r²SCAN+rVV10 run on SbPO4 (P21/m, monoclinic) finished: elastic modulus c46 = 4.2 GPa
HSE06 + SOC run on ordered Mg0.25Hg0.5Cd0.25Se (I-42m, tetragonal) finished: S_a (undoped, 600 K) = -664 uV/K, S_a (undoped, 900 K) = -434 uV/K, undoped c-axis Seebeck coefficient at 600 K = -671 uV/K, undoped c-axis Seebeck coefficient at 900 K = -440 uV/K
SevenNet-0 (machine-learned potential) run on Sr3Y4O9 (R3) finished: G_Hill = 43.75 GPa, polycrystalline Young's modulus (Hill) = 115.3 GPa, elastic stiffness constant C11 = 179.8 GPa, elastic stiffness constant C12 = 87.72 GPa, elastic stiffness constant C13 = 55.40 GPa, elastic stiffness constant C33 = 195.7 GPa
r2SCAN run on MgLu2O4 (Fd-3m) finished: mean atomic volume = 13.5 Å³/atom
HSE06+D3 run on In4CuSbF20 (P-1, triclinic) (remark: the magnetic order is undecided) finished: maximum local magnetic moment = 1.33 Bohr magnetons, saturation magnetic polarisation J_s = 0.06 T, E(lowest non-FM order) − E(FM) = 0.0 meV per magnetic atom
r2SCAN run on Ga3Pt2RuSc3 (P-62m, hexagonal) finished: energy below which phonons contribute half of the electrical resistivity at 77 K = 12 meV
r²SCAN+U run on LaVxCr1−xO3 (x = 0.5) (P21/c, monoclinic), chemically disordered alloy finished: E_mix = 2.2 meV/atom, regular-solution coefficient of the mixing energy = 0.043 eV per shared site, net spin magnetization = 0.00 μB per atom, D_calc = 6.61 g/cm3, relative volume deviation from Vegard's law = 0.1 %
r2SCAN run on Fe3Sc2Ge4 (Fmmm, orthorhombic) finished: elastic modulus c44 = 63.0 GPa, elastic modulus c55 = 60.1 GPa, elastic modulus c66 = 70.5 GPa
PBEsol run on TiSnO3 (P21/m, monoclinic) finished: polycrystalline transverse sound velocity = 2.372 km/s, Debye temperature from elastic constants = 324.0 K
r2SCAN run on TiGeSi (C2/c) finished: √⟨u²⟩ per Cartesian component for Ti at 298 K = 0.060 Å, √⟨u²⟩ per Cartesian component for Ge at 298 K = 0.072 Å, √⟨u²⟩ per Cartesian component for Si at 298 K = 0.075 Å
HSE06 run on CaSi(BO3)2 (R-3), La on Ca's site finished: charge-state transition level (+/0) referenced to the VBM = 6.64 eV, charge-state transition level (+/0) under the CBM = 1.22 eV, charge-state transition level (0/-) referenced to the VBM = 6.71 eV, charge-state transition level (0/-) under the CBM = 1.14 eV, charge-state transition level (-/2-) referenced to the VBM = 7.28 eV, charge-state transition level (-/2-) under the CBM = 0.57 eV
r²SCAN + SOC run on AgAsSe2 (R-3m) finished: electronic band gap at the r2SCAN+SOC level = 0.10 eV; vs experimental value: AgAsSe2 (rocksalt (B1), Fm-3m): band gap 0.9 eV
r2SCAN run on Ag3AuSe2 (R-3c) finished: average electron effective mass = 0.22 m_0
r2SCAN run on Pd4Ru (I4/m, tetragonal) finished: Pd quadrupolar coupling constant C_Q (absolute value) = 44.2 MHz, highest Pd NQR frequency = 12.2 MHz
PBEsol run on MgScAu2 (P63/mmc), neutral Mg-on-Sc antisite, 32-atom cell, from the pure elements finished: ΔE_f = 0.84 eV
r²SCAN+U+rVV10 run on Cu3Mg(OH)6Cl2 (P-3m1) finished: mean atomic volume = 10.6 Å³/atom; vs experimental value: volume 10.88 Å³/atom (293 K, diffraction)
HISS run on Ga2CoRh4Mg (P4/mmm, tetragonal), +2.4% shear strain between [001] and [110] finished: magnetic moment per atom = 0.40 μB per atom
r²SCAN + SOC run on GaCa2GeP (P21/m, monoclinic) (remark: The undoped crystal's own electrons and holes change the coefficient by 10 μV/K or more up to 10¹⁹ per cm³ at 300 K, up to 10¹⁹ at 600 K and up to 10²⁰ at 900 K, and the second set's often at heavier doping and lower temperature too. Those values hang on the gap, and on giving electrons and holes the same relaxation time. r2SCAN usually makes a gap too narrow. HSE06 gives these bands a gap of 0.34 eV) finished: largest principal value of the undoped σ/τ tensor at 300 K = 1.4 ×10¹⁸ per Ω m s, largest principal value of the undoped σ/τ tensor at 600 K = 7.6 ×10¹⁸ per Ω m s, largest principal value of the undoped σ/τ tensor at 900 K = 17 ×10¹⁸ per Ω m s, undoped σ/τ along the second-best conducting axis at 300 K = 0.29 ×10¹⁸ per Ω m s, undoped σ/τ along the second-best conducting axis at 600 K = 1.4 ×10¹⁸ per Ω m s, undoped σ/τ along the second-best conducting axis at 900 K = 2.8 ×10¹⁸ per Ω m s
HSE06 run on LuSr2PO6 (Fm-3m, cubic), started as R-3 finished: mean atomic volume = 11.7 Å³/atom
HSE06 run on InMnBr2F (P4/mmm, tetragonal) finished: maximum absolute site-projected moment within Mn spheres = 4.07 Bohr magnetons
r2SCAN run on Ti2Ni9Zn (P4/mmm) finished: shortest Ni–Ni bond length = 2.50 Å, first-neighbor distance r(Ni–Zn) = 2.50 Å, first-neighbor distance r(Ti–Ni) = 2.50 Å
r2SCAN run on SrAl2(P2O7)2 (P-1) finished: Al 3p electron count per atom (filled states) = 0.8, normalized first moment of the occupied Al 3p projected density of states about the VBM = -5.46 eV, P 3p electron count per atom (filled states) = 1.1, normalized first moment of the occupied P 3p projected density of states about the VBM = -5.46 eV, O 2p electron count per atom (filled states) = 5.1, normalized first moment of the occupied O 2p projected density of states about the VBM = -2.97 eV
r²SCAN+rVV10 run on PrCe2Tl3S6 (C2/m, monoclinic) finished: μ_Ce (excl. Pr 4f moments) = 0.99 Bohr magnetons
r²SCAN+U shifted to the HSE06 gap run on Fe2BP3O12 (P63/m, hexagonal) finished: RI (long-wavelength limit) = 1.74, electronic contribution to the dielectric constant = 3.03, real part of the complex refractive index at 589 nm = 1.78, birefringence in the long-wavelength limit = 0.012, optical anisotropy Δn (589 nm) = 0.015, Abbe's number = 25